DFT results

According to r2SCAN+U, alpha-PbO2-type manganous fluoride has a magnetic moment of 0.00 μB per atom.
According to r2SCAN shifted to the HSE06 gap, EuGaTeO$_{6}$ (P-31c) has an onset of direct absorption at 1 per μm of 3.32 eV, a calculated onset above band gap of 0.04 eV, an onset of direct absorption at 10 per μm of 3.43 eV, a direct absorption at 589 nm of 0.00 per μm and an efficiency of an ideal solar cell 0.5 μm thick by direct absorption of 2.1 %.
At the LDA level, Ru$_{2}$Rh$_{2}$Cu$_{2}$AlGa (P4mm) shows a density of states within about 0.2 eV of the Fermi level of 1.246 states/eV per atom.
At the r2SCAN level, CsAsOF4 (P21/c) shows an electrons per atom (filled shells, Cs 5p) of 6.0, a band centre from the valence band top (filled shells, Cs 5p) of -4.92 eV, an electrons per atom (filled shells, As 4s) of 0.6, a band centre from the valence band top (filled shells, As 4s) of -9.45 eV, an electrons per atom (filled shells, As 4p) of 1.0 and a band centre from the valence band top (filled shells, As 4p) of -5.43 eV.
According to LDA, $\mathrm{As_{S}}$ in Mg$_{3}$S$_{2}$Se (Immm) (1-in-18 replacement) has a net spin moment of the cell of 1 μB and a largest spin moment on one atom of 0.453 μB.
At the LDA level, AlPS$_{3}$Se (P1) (-0.8% biaxial strain parallel to (001)) shows a calculated band gap of 1.85 eV.
At the r2SCAN level, La2NbO4 (P4/mmm) (remark: the magnetic order is undecided) shows a magnetic moment of 0.02 μB per atom.
In the lab, SrPbO3 (Pnma) shows a band gap of 1.76 eV (optical). At the r2SCAN+rVV10 level, SrPbO3 (Imma) shows a calculated band gap of 0.68 eV.
According to HSE06, C$_{26}$H$_{34}$Cl$_{4}$NOPPd (P1) has a calculated least direct gap of 3.67 eV and a calculated band gap with spin-orbit coupling of 3.62 eV.
At the PBEsol level, Sc$_{2}$PN (P4/mmm) shows a lowest optical phonon at the zone centre (negative if imaginary) of -166.6 cm⁻¹.
According to r2SCAN, Sc$_{3}$ZrN$_{4}$ (Cmmm) has a formation energy of -2.15 eV per atom.
At the r2SCAN+SOC level, Na2W4O13 (C2/m) shows a undoped Seebeck coefficient (900 K) of -600 μV/K.
According to TPSS, Zr$_{2}$TiCN$_{2}$ (P3m1) (+3.6% shear deformation between [0001] and [1-100]) has a density of states within about 0.2 eV of the Fermi level of 0.324 states/eV per atom.
At the PBEsol level, BiRhF$_{6}$ (R-3) shows a volume of 14.8 Å³ per atom.
According to HSE06, C$_{6}$H$_{14}$N$_{8}$O$_{10}$S (C2/c) has a calculated band gap of 4.38 eV.
At the DD-RSH-CAM level, $\mathrm{Zr_{La}}$ in LaTmO$_{3}$ (Pnma) (remark: 4f levels left out) shows a transition level above valence band (+1/0) of 5.80 eV, a transition level below conduction band (+1/0) of 1.95 eV, a transition level above valence band (-2/-3) of 6.65 eV and a transition level below conduction band (-2/-3) of 1.09 eV.
According to Meep, on r2SCAN+D4, Hf$_{2}$Zr$_{2}$AsN$_{4}$Br$_{2}$ (R-3m) has a wire-grid extinction ratio at 248 nm of 51.3 dB and a wire-grid transmittance at 248 nm of 40 %.
According to r2SCAN+rVV10, BaAg$_{4}$Te$_{3}$ (Cmcm) has a formation energy of -0.51 eV per atom.
At the r2SCAN+rVV10 level, NbSeS (P-3m1) shows an exfoliation energy of 23.3 meV/Å² and an exfoliation energy without the dispersion term of 5.06 meV/Å².
According to r2SCAN, W6Ni6C (Fd-3m) has an elastic constant (C11) of 533 GPa, an elastic constant (C12) of 205 GPa and an elastic constant (C44) of 141 GPa.
At the r2SCAN+rVV10 level, La$_{5}$Sb$_{4}$S (I4/m) shows a shear modulus of 35.2 GPa, a Young's modulus of 88.5 GPa, a Poisson ratio of 0.26, a density of 6.12 g/cm³, a hydrostatic bulk modulus of 61.2 GPa and a universal anisotropy index of 1.5.
At the PBEsol level, Zn$_{2}$SnSiP$_{4}$ (I-4) shows a formation energy of -0.25 eV per atom.
According to HSE06, CuMgF$_{5}$ (Immm) has a calculated least direct gap of 3.98 eV.
According to HSEsol, Reuss's bound, as under hydrostatic pressure, PbFeO(BO$_{3}$) (Pnma) has a bulk modulus of 60 GPa.
At the MACE-MPA-0 (machine-learned potential) level, Zr$_{4}$NiCo (I422) shows a lowest optical phonon at the zone centre (negative if imaginary) of 87.18 cm⁻¹.
At the r2SCAN level, NbRhZn$_{2}$ (F-43m) shows a states at the Fermi level of 0.067 per eV per atom.
At the HSE06 level, BaCuAs (P-6m2) (with the lattice vectors of BaPdAs) shows a lowest optical phonon at the zone centre (negative if imaginary) of 88.19 cm⁻¹.
At the r2SCAN level, the (001) surface plane of Hf$_{2}$Ag (I4/mmm) shows a work function of 4.18 eV.
According to r2SCAN+rVV10, alpha-SnO (P4/nmm) has a thermal expansion at 300 K (c) of 28.0 ppm/K.
According to r2SCAN, CrCo2ZnN (P4/mmm) has a states at the Fermi level of 0.46 per eV per atom.
Measurements on AuIn (phase not stated) find a band gap of 0 eV (a metal, no gap). At the HISS level, AuIn (I4$_{1}$/amd) shows a calculated band gap of 0.00 eV.
According to r2SCAN+U, NiTa2Te2O10 (P-1) has a mean spins with what they induce (Ni) of 2 μB.